Task: estimate the r2SCAN meta-GGA result for Ba2O5Sc2 [P4/mmm, No. 123].
Answer: F_vib(50 K) 52 meV per atom, F_vib(100 K) 49 meV per atom, F_vib(200 K) 36 meV per atom, F_vib(298 K) 14 meV per atom, F_vib(600 K) -91 meV per atom and F_vib(1000 K) -288 meV per atom

Q: What does r2SCAN meta-GGA give for Al2Ba3SiSn [Imm2, No. 44]?
A: The mean net atomic charge of Ba from Bader analysis is 1.18 e, the mean net atomic charge of Sn from Bader analysis is -1.96 e and the mean net atomic charge of Si from Bader analysis is -2.12 e.

Q: What does r2SCAN+rVV10 give for CoNiTe2 [Ibam, No. 72]?
A: The number of electrons in occupied 5p states per Te atom is 4.3 and the occupied Te 5p band centre relative to E_F is -3.64 eV.

Task: estimate the r2SCAN meta-GGA result for Ga on Zn's site next to N on O's site in wurtzite ZnO [P63mc].
Answer: E_bind (positive = bound) for (Ga_Zn–N_O)^+1 from Ga_Zn^+1 + N_O^0 0.18 eV and E_bind (positive = bound) for (Ga_Zn–N_O)^0 from Ga_Zn^+1 + N_O^-1 0.92 eV

Q: What does r2SCAN meta-GGA give for Np-237 Mossbauer data on Np2O6U [Immm, No. 71]?
A: The δ(Np) relative to NpAl2 is -2 mm/s.

Task: estimate the r2SCAN+D3(BJ)-ATM result for Lu2Si2O7 [C2/m] (at 3 GPa).
Answer: V/N 12.2 Å³/atom
When Lu2Si2O7 (C2/m) at ambient pressure is measured, the volume is 12.51 Å³/atom (293 K, diffraction).

Q: What does r2SCAN meta-GGA give for Cu4Zn8Zr [I4/mmm, No. 139]?
A: The free-carrier plasma frequency is 4.44 eV, the Fermi velocity v_F (rms) is 5.63 ×10⁵ m/s, the bulk resistivity × electron mean free path is 15.0 ×10⁻¹⁶ Ω m², the smallest intraband plasma frequency is 4.17 eV, the ω_p,max is 4.94 eV and the product of resistivity and electron mean free path along the most favourable axis is 13.0 ×10⁻¹⁶ Ω m².

Task: estimate the PBEsol+SOC result for Np2Pt2Sn [P4/mbm, No. 127].
Answer: near-Fermi-level density of states (DOS, window half-width ≈ 0.2 eV) 2.385 states/eV per atom, maximum spin magnetic moment on a single atom 2.985 Bohr magnetons and largest absolute orbital contribution to an atom's magnetic moment 3.143 Bohr magnetons

Q: What does r2SCAN + spin-orbit coupling give for Ag3As2O8Sc [C2/m, No. 12] (remark: The undoped crystal's own electrons and holes change the coefficient by 10 μV/K or more up to 10¹⁸ per cm³ at 900 K, and the second set's often at heavier doping and lower temperature too. Those values hang on the gap, and on giving electrons and holes the same relaxation time. r2SCAN usually makes a gap too narrow. HSE06 gives these bands a gap of 2.61 eV; The holes are so heavy that they may hop rather than move in bands, which the calculation assumes)?
A: The intrinsic S(900 K) along the σ_max axis is -678 μV/K, the thermopower S at 900 K (undoped, direction of second-highest electrical conductivity) is -776 μV/K and the intrinsic Seebeck coefficient along the least conductive principal axis at 900 K is -755 μV/K.

Task: estimate the r2SCAN meta-GGA result for BaH2O14P4Si [P-1, No. 2] (at 300 K).
Answer: median group speed of heat-carrying modes in the direction of poorest heat conduction 2.2 km/s and median phonon lifetime (heat-carrying modes, minimum-κ direction) 7.0 ps

Q: What does r2SCAN+rVV10 give for BaSrZnAs2 [Cmc21]?
A: The elastic tensor component C44 is 22.7 GPa, the elastic tensor component C55 is 34.7 GPa and the elastic tensor component C66 is 39.0 GPa.

Q: What does r2SCAN+rVV10 give for CsGaSe3 [P21/c, No. 14]?
A: The hole effective mass perpendicular to the bc plane is 1.1 m_0, the effective hole mass parallel to b is 1.5 m_0 and the m_h* along c is 4.3 m_0.

Q: What does HSE06 hybrid DFT give for Al2VO(BO3)2 [R32]?
A: The electronic contribution to the dielectric constant is 2.57, the refractive index is 1.60, the linear birefringence is 0.105, the R (below E_g) is 0.054 and the electronic polarizability volume is 11.8 Å³ per formula unit.

Task: estimate the r2SCAN meta-GGA result for ordered Cu2NiSi0.5Ge0.5O5 [Cm, No. 8] (+1.5% uniaxial strain along [001]).
Answer: length of lattice vector a 9.416 angstrom, lattice constant b 6.235 angstrom, c 8.080 angstrom, ρ_calc 5.069 g/cc, mean nearest-neighbour distance 1.797 angstrom and minimum distance from Ni to its nearest neighbors 2.017 angstrom

Task: estimate the r2SCAN meta-GGA result for Ni3Sc2Sr [P4/mmm, No. 123].
Answer: interband contribution to ε_2 at 0.5 eV 45, interband contribution to ε_2 at 0.75 eV 33, interband contribution to ε_2 at 1 eV 26, interband contribution to ε_2 at 1.25 eV 23, interband contribution to ε_2 at 1.5 eV 13 and interband contribution to ε_2 at 2 eV 9.7

Task: estimate the r2SCAN meta-GGA result for ordered TiFeCoIn0.5Ga0.5 [P-4m2, No. 115].
Answer: number of electrons in occupied 4p states per Ga atom 2.8 and occupied Ga 4p band centre relative to E_F -3.25 eV

Q: What does GGA-PBEsol give for MgNa2Te4Zr [P2/m, No. 10]?
A: The lowest q = 0 optical phonon frequency ν_opt (minus sign if imaginary) is 33.27 cm-1.

Task: estimate the rigid-ion Morse (force field) result for Ca2MgO3 [Immm, No. 71].
Answer: Hill shear modulus 69.21 GPa, Young's modulus E in the Hill approximation 176.0 GPa, ν_VRH 0.271, polycrystalline P-wave velocity 8.030 km/s, transverse elastic wave velocity in the polycrystal 4.499 km/s and elastic Debye temperature θ_D 645.1 K

Task: estimate the r2SCAN+U result for MnO4Ru [I41md, No. 109] (at 300 K).
Answer: frequency ω at which the normalized cumulative κ_L of 100 nm grains reaches 50% 134 cm-1 and frequency ω at which the normalized cumulative κ_L of 100 nm grains reaches 90% 271 cm-1

Task: estimate the r2SCAN+rVV10 shifted to the HSE06 gap result for Br6Ge2Mg [C2/m, No. 12].
Answer: refractive index for 589 nm light polarised at an angle of 32° to the a-axis 2.29, RI at 589 nm (along b) 2.39 and refractive index (589 nm, 44° from c) 2.40

Task: estimate the LDA (VWN) result for MgS3Sn2 [I4/mmm, No. 139].
Answer: directionally averaged hole effective mass (harmonic mean) 0.153 m_0

Q: What does r2SCAN+U give for a neutral Mn vacancy in Li2MnNaO4 [Pmn21, No. 31]?
A: The change in total cell magnetization due to one vacancy is -3 Bohr magnetons.

Task: estimate the r2SCAN meta-GGA result for Hf2TiN [Immm].
Answer: nearest-neighbour bond length d(Ti–N) 2.04 angstrom and nearest-neighbour bond length d(Hf–N) 2.23 angstrom

Q: What does r2SCAN meta-GGA give for Mo5W2 [C2/m, No. 12]?
A: The number of electrons in occupied 5d states per W atom is 4.8, the occupied W 5d band centre relative to E_F is -3.11 eV, the number of electrons in occupied 4d states per Mo atom is 5.2 and the occupied Mo 4d band centre relative to E_F is -3.04 eV.

Task: estimate the r2SCAN meta-GGA result for CoGa3Ge2Y3 [P-62m, No. 189].
Answer: modulus of the germanium nuclear quadrupole coupling e²Qq/h 55.9 MHz and highest pure quadrupole resonance frequency of germanium 9.31 MHz

Task: estimate the r2SCAN meta-GGA result for Si0.67Ta0.24Y0.09O1.56N0.34 glass (remark: a learned potential made the glass).
Answer: energy of formation -2.587 eV/atom

Q: What does r2SCAN+U give for Br6NpRbSr [P-31c, No. 163]?
A: The mean net atomic charge of Rb from Bader analysis is 0.88 e, the mean net atomic charge of Sr from Bader analysis is 1.60 e, the mean net atomic charge of Np from Bader analysis is 2.01 e and the mean net atomic charge of Br from Bader analysis is -0.75 e.

Q: What does N12 give for PSU [I4/mmm, No. 139]?
A: The formation energy per atom is -1.25 eV/atom.

Q: What does r2SCAN meta-GGA give for KEuIrH6 [F-43m] (at 300 K)?
A: The median speed of heat-carrying phonons is 1.8 km/s.

Q: What does MACE-MPA-0 (machine-learned potential) give for BaCa2O3 [Immm]?
A: The formation energy per atom is -2.84 eV/atom.

Task: estimate the r2SCAN meta-GGA result for Ge2IrSc3Zn3 [P-62m, No. 189] (remark: metallic, and in good metals electrons carry most of the heat).
Answer: carrier thermal conductivity at 300 K according to the Wiedemann–Franz law 14 W/mK, Pugh's ratio B/G 1.92, longitudinal elastic wave velocity (v_l) 5.05 km/s, v_t 2.80 km/s, mean sound speed 3.12 km/s, Debye temperature T_D 360 K and minimum lattice thermal conductivity κ_min 0.89 W/mK

Q: What does r2SCAN+rVV10 give for C14H18N4O4S2 [P-1, No. 2]?
A: The elastic tensor component C11 is 21.9 GPa, the elastic tensor component C12 is 10.2 GPa, the elastic tensor component C13 is 10.6 GPa, the elastic tensor component C22 is 25.6 GPa, the elastic tensor component C23 is 9.4 GPa and the elastic tensor component C33 is 19.2 GPa.